* MgBeO2 [Cm]: PET-OMAD-S (machine-learned potential) isotropically averaged linear thermal expansion coefficient (TEC) at 300 K 9.020 ×10⁻⁶ K⁻¹, Grüneisen coefficient at a temperature of 300 K 1.364, molar heat capacity at constant pressure and 300 K 66.64 J/(mol K), S(298.15 K) 48.96 J/(mol K)
* NiIn₂ [Fm3̄m]: r²SCAN isotropically averaged linear thermal expansion coefficient (TEC) at 300 K 14.16 ×10⁻⁶ K⁻¹, Grüneisen coefficient at a temperature of 300 K 1.894, molar heat capacity at constant pressure and 300 K 74.88 J/(mol K), S(298.15 K) 117.66 J/(mol K)
* LiH [Fm3̄m]: PBEsol (remark: doubtful) isotropically averaged linear thermal expansion coefficient (TEC) at 300 K 27.17 ×10⁻⁶ K⁻¹, Grüneisen coefficient at a temperature of 300 K 1.087, molar heat capacity at constant pressure and 300 K 27.36 J/(mol K), S(298.15 K) 17.650 J/(mol K) [experiment: linear thermal expansion coefficient = 34.8 10⁻⁶/K (298 K), heat capacity = 27.9 J/(mol K) (298.15 K), standard entropy = 20 J/(mol K) (cubic)]
* TeSe [C2]: PBEsol isotropically averaged linear thermal expansion coefficient (TEC) at 300 K 17.98 ×10⁻⁶ K⁻¹, Grüneisen coefficient at a temperature of 300 K 1.038, molar heat capacity at constant pressure and 300 K 49.48 J/(mol K), S(298.15 K) 89.76 J/(mol K)
* Sc₂CuRu [P4/mmm]: PBEsol isotropically averaged linear thermal expansion coefficient (TEC) at 300 K 10.54 ×10⁻⁶ K⁻¹, Grüneisen coefficient at a temperature of 300 K 1.652, molar heat capacity at constant pressure and 300 K 96.88 J/(mol K), S(298.15 K) 130.72 J/(mol K)
* YTiB₄ [Pmmm]: PBEsol isotropically averaged linear thermal expansion coefficient (TEC) at 300 K 5.792 ×10⁻⁶ K⁻¹, Grüneisen coefficient at a temperature of 300 K 1.318, molar heat capacity at constant pressure and 300 K 99.96 J/(mol K), S(298.15 K) 75.06 J/(mol K)
* zinc-blende AlAs: PET-OMAD-S (machine-learned potential) isotropically averaged linear thermal expansion coefficient (TEC) at 300 K 3.876 ×10⁻⁶ K⁻¹, Grüneisen coefficient at a temperature of 300 K 0.489, molar heat capacity at constant pressure and 300 K 44.38 J/(mol K), S(298.15 K) 56.34 J/(mol K) [experiment: linear thermal expansion coefficient = 5.2 10⁻⁶/K (sphalerite, 300 to 1100 K, mean, from lattice parameter data), Grüneisen parameter = 0.66 (high-temperature value, thermal expansion), heat capacity = 45.8 J/(mol K) (298.15 K), standard entropy = 60.2 J/(mol K) (cubic, 298 K)]
* CuAu-ordered CuGaS₂ [P4̄m2]: r²SCAN isotropically averaged linear thermal expansion coefficient (TEC) at 300 K 8.646 ×10⁻⁶ K⁻¹, Grüneisen coefficient at a temperature of 300 K 1.113, molar heat capacity at constant pressure and 300 K 90.36 J/(mol K), S(298.15 K) 117.12 J/(mol K) [experiment: CuGaS2 (I-42d): heat capacity = 89.2 J/(mol K) (single crystal); CuGaS2 (chalcopyrite, I-42d): linear thermal expansion coefficient = 8 10⁻⁶/K (295 K, X-ray diffraction)]
* hexagonal GaP: r²SCAN isotropically averaged linear thermal expansion coefficient (TEC) at 300 K 4.566 ×10⁻⁶ K⁻¹, Grüneisen coefficient at a temperature of 300 K 0.676, molar heat capacity at constant pressure and 300 K 43.54 J/(mol K), S(298.15 K) 51.26 J/(mol K) [experiment: GaP (F-43m): Grüneisen parameter = 0.76 (high-temperature value, thermal expansion), heat capacity = 44.11 J/(mol K) (298.15 K); GaP (cubic, F-43m): standard entropy = 51 J/(mol K); GaP (zincblende, F-43m): linear thermal expansion coefficient = 5.3 10⁻⁶/K (single crystal, 300 K, n-type, 1-8e16 cm-3)]
* α-quartz SiO₂: PET-OMAD-S (machine-learned potential) isotropically averaged linear thermal expansion coefficient (TEC) at 300 K 5.529 ×10⁻⁶ K⁻¹, CTE perpendicular to c at 300 K 4.579 ×10⁻⁶ K⁻¹, linear thermal expansion coefficient parallel to the c axis at 300 K 7.428 ×10⁻⁶ K⁻¹, Grüneisen coefficient at a temperature of 300 K 0.286, molar heat capacity at constant pressure and 300 K 45.69 J/(mol K), S(298.15 K) 44.46 J/(mol K) [experiment: linear thermal expansion coefficient = 13.2 10⁻⁶/K (quartz, polycrystal, 293 to 573 K), linear thermal expansion coefficient = 13.3 10⁻⁶/K (α-quartz, in the basal plane, 293 K), linear thermal expansion coefficient = 14 10⁻⁶/K (low quartz, along c, 273 to 833 K), Grüneisen parameter = 0.667 (quartz), heat capacity = 44.43 J/(mol K) (alpha, 298 K), standard entropy = 41.8 J/(mol K) (alpha quartz)]
* Sr3NBi [Pm-3m]: PBEsol isotropically averaged linear thermal expansion coefficient (TEC) at 300 K 13.56 ×10⁻⁶ K⁻¹, Grüneisen coefficient at a temperature of 300 K 1.376, molar heat capacity at constant pressure and 300 K 120.20 J/(mol K), S(298.15 K) 201.85 J/(mol K)
* AgAu3In8 [Pm-3m]: PBEsol isotropically averaged linear thermal expansion coefficient (TEC) at 300 K 19.34 ×10⁻⁶ K⁻¹, Grüneisen coefficient at a temperature of 300 K 2.140, molar heat capacity at constant pressure and 300 K 307.6 J/(mol K), S(298.15 K) 561.6 J/(mol K)
* half-Heusler LiAlGe: PET-OMAD-S (machine-learned potential) isotropically averaged linear thermal expansion coefficient (TEC) at 300 K 13.05 ×10⁻⁶ K⁻¹, Grüneisen coefficient at a temperature of 300 K 1.108, molar heat capacity at constant pressure and 300 K 66.87 J/(mol K), S(298.15 K) 75.90 J/(mol K)
* Cu₂InBS₄ [I4̄]: PBEsol isotropically averaged linear thermal expansion coefficient (TEC) at 300 K 8.147 ×10⁻⁶ K⁻¹, Grüneisen coefficient at a temperature of 300 K 1.134, molar heat capacity at constant pressure and 300 K 171.44 J/(mol K), S(298.15 K) 217.36 J/(mol K)
* scheelite-type CaMoO₄: PBEsol isotropically averaged linear thermal expansion coefficient (TEC) at 300 K 12.43 ×10⁻⁶ K⁻¹, Grüneisen coefficient at a temperature of 300 K 1.244, molar heat capacity at constant pressure and 300 K 115.08 J/(mol K), S(298.15 K) 123.06 J/(mol K) [experiment: linear thermal expansion coefficient = 15.9 10⁻⁶/K (scheelite, polycrystal, 298 to 1123 K, dilatometry), Grüneisen parameter = 0.884 (293 K, Hill average from single-crystal elastic constants), heat capacity = 114.3 J/(mol K) (single crystal, 298 K), standard entropy = 122.2 J/(mol K) (298.15 K, low-temperature calorimetry)]
* SiGe3C4 [P-43m]: PET-OMAD-S (machine-learned potential) isotropically averaged linear thermal expansion coefficient (TEC) at 300 K 3.295 ×10⁻⁶ K⁻¹, Grüneisen coefficient at a temperature of 300 K 0.803, molar heat capacity at constant pressure and 300 K 127.44 J/(mol K), S(298.15 K) 104.88 J/(mol K)
* InN [F-43m]: PBEsol isotropically averaged linear thermal expansion coefficient (TEC) at 300 K 3.859 ×10⁻⁶ K⁻¹, Grüneisen coefficient at a temperature of 300 K 0.745, molar heat capacity at constant pressure and 300 K 39.32 J/(mol K), S(298.15 K) 45.84 J/(mol K) [experiment: InN (P63mc): linear thermal expansion coefficient = 3.83 10⁻⁶/K; InN (hexagonal, P63mc): standard entropy = 43.5 J/(mol K) (298 K); InN (wurtzite, P63mc): heat capacity = 41.2 J/(mol K) (300 K)]
* post-perovskite CaPtO₃: PET-OMAD-S (machine-learned potential) isotropically averaged linear thermal expansion coefficient (TEC) at 300 K 7.957 ×10⁻⁶ K⁻¹, Grüneisen coefficient at a temperature of 300 K 1.332, molar heat capacity at constant pressure and 300 K 96.40 J/(mol K), S(298.15 K) 92.35 J/(mol K) [experiment: Grüneisen parameter = 1.16 (291 K, expansion and compression by neutron powder diffraction)]
* Sc₄Cu₃Ru [Im3̄m]: PET-OMAD-S (machine-learned potential) isotropically averaged linear thermal expansion coefficient (TEC) at 300 K 12.44 ×10⁻⁶ K⁻¹, Grüneisen coefficient at a temperature of 300 K 1.638, molar heat capacity at constant pressure and 300 K 192.48 J/(mol K), S(298.15 K) 272.72 J/(mol K)
* Cu2InGaSe4 [I-4]: PET-OMAD-S (machine-learned potential) isotropically averaged linear thermal expansion coefficient (TEC) at 300 K 7.195 ×10⁻⁶ K⁻¹, Grüneisen coefficient at a temperature of 300 K 0.784, molar heat capacity at constant pressure and 300 K 191.36 J/(mol K), S(298.15 K) 310.56 J/(mol K)
* wurtzite BAs: r²SCAN isotropically averaged linear thermal expansion coefficient (TEC) at 300 K 3.840 ×10⁻⁶ K⁻¹, Grüneisen coefficient at a temperature of 300 K 0.795, molar heat capacity at constant pressure and 300 K 34.14 J/(mol K), S(298.15 K) 30.92 J/(mol K) [experiment: BAs (F-43m): Grüneisen parameter = 0.84 (300 K, from measured expansion), standard entropy = 31.5 J/(mol K) (298 K); BAs (zinc blende, F-43m): linear thermal expansion coefficient = 3.85 10⁻⁶/K (298 K, temperature-dependent X-ray diffraction); BAs (zincblende, F-43m): heat capacity = 34 J/(mol K) (300 K)]
* Co₃PtSi₈ [Pm3̄m]: PET-OMAD-S (machine-learned potential) isotropically averaged linear thermal expansion coefficient (TEC) at 300 K 9.544 ×10⁻⁶ K⁻¹, Grüneisen coefficient at a temperature of 300 K 1.705, molar heat capacity at constant pressure and 300 K 259.3 J/(mol K), S(298.15 K) 259.1 J/(mol K)
* ordered Al₁.₅Ga₀.₅O₃ [Cm]: r²SCAN isotropically averaged linear thermal expansion coefficient (TEC) at 300 K 4.330 ×10⁻⁶ K⁻¹, Grüneisen coefficient at a temperature of 300 K 0.925, molar heat capacity at constant pressure and 300 K 82.35 J/(mol K), S(298.15 K) 63.65 J/(mol K)
* ordered CoSn₀.₂₅Si₁.₇₅ [P4̄3m]: r²SCAN isotropically averaged linear thermal expansion coefficient (TEC) at 300 K 8.904 ×10⁻⁶ K⁻¹, Grüneisen coefficient at a temperature of 300 K 1.792, molar heat capacity at constant pressure and 300 K 66.45 J/(mol K), S(298.15 K) 67.83 J/(mol K)
* CsCl-type CaPd: r²SCAN isotropically averaged linear thermal expansion coefficient (TEC) at 300 K 18.83 ×10⁻⁶ K⁻¹, Grüneisen coefficient at a temperature of 300 K 1.860, molar heat capacity at constant pressure and 300 K 50.18 J/(mol K), S(298.15 K) 84.08 J/(mol K)
* LaY₂InN [P4/mmm]: PBEsol isotropically averaged linear thermal expansion coefficient (TEC) at 300 K 8.613 ×10⁻⁶ K⁻¹, Grüneisen coefficient at a temperature of 300 K 1.306, molar heat capacity at constant pressure and 300 K 119.05 J/(mol K), S(298.15 K) 179.10 J/(mol K)
* chalcopyrite AgAlS₂: PET-OMAD-S (machine-learned potential) isotropically averaged linear thermal expansion coefficient (TEC) at 300 K 3.692 ×10⁻⁶ K⁻¹, Grüneisen coefficient at a temperature of 300 K 0.447, molar heat capacity at constant pressure and 300 K 88.12 J/(mol K), S(298.15 K) 126.40 J/(mol K)
* CsCl-type ScIr: r²SCAN isotropically averaged linear thermal expansion coefficient (TEC) at 300 K 7.241 ×10⁻⁶ K⁻¹, Grüneisen coefficient at a temperature of 300 K 1.701, molar heat capacity at constant pressure and 300 K 46.88 J/(mol K), S(298.15 K) 63.46 J/(mol K)
* Ti₄NiPt₃Ge₄ [P4̄3m]: r²SCAN isotropically averaged linear thermal expansion coefficient (TEC) at 300 K 7.170 ×10⁻⁶ K⁻¹, Grüneisen coefficient at a temperature of 300 K 1.571, molar heat capacity at constant pressure and 300 K 278.5 J/(mol K), S(298.15 K) 349.9 J/(mol K)
* Cu3Au-type Ni₃Sn: r²SCAN isotropically averaged linear thermal expansion coefficient (TEC) at 300 K 11.65 ×10⁻⁶ K⁻¹, Grüneisen coefficient at a temperature of 300 K 2.079, molar heat capacity at constant pressure and 300 K 97.08 J/(mol K), S(298.15 K) 124.56 J/(mol K) [experiment: Ni3Sn (P63/mmc): heat capacity = 101 J/(mol K) (290 to 373 K); Ni3Sn (β'): standard entropy = 131.4 J/(mol K) (298 K)]
* rock-salt HfN [Fm3̄m]: r²SCAN isotropically averaged linear thermal expansion coefficient (TEC) at 300 K 6.529 ×10⁻⁶ K⁻¹, Grüneisen coefficient at a temperature of 300 K 1.975, molar heat capacity at constant pressure and 300 K 40.54 J/(mol K), S(298.15 K) 45.76 J/(mol K) [experiment: linear thermal expansion coefficient = 6.9 10⁻⁶/K (cubic B1, 273 to 1273 K), heat capacity = 40.4 J/(mol K), standard entropy = 45.66 J/(mol K) (298 K)]
* B2 AlRu [Pm3̄m]: r²SCAN isotropically averaged linear thermal expansion coefficient (TEC) at 300 K 7.585 ×10⁻⁶ K⁻¹, Grüneisen coefficient at a temperature of 300 K 1.794, molar heat capacity at constant pressure and 300 K 45.78 J/(mol K), S(298.15 K) 50.52 J/(mol K)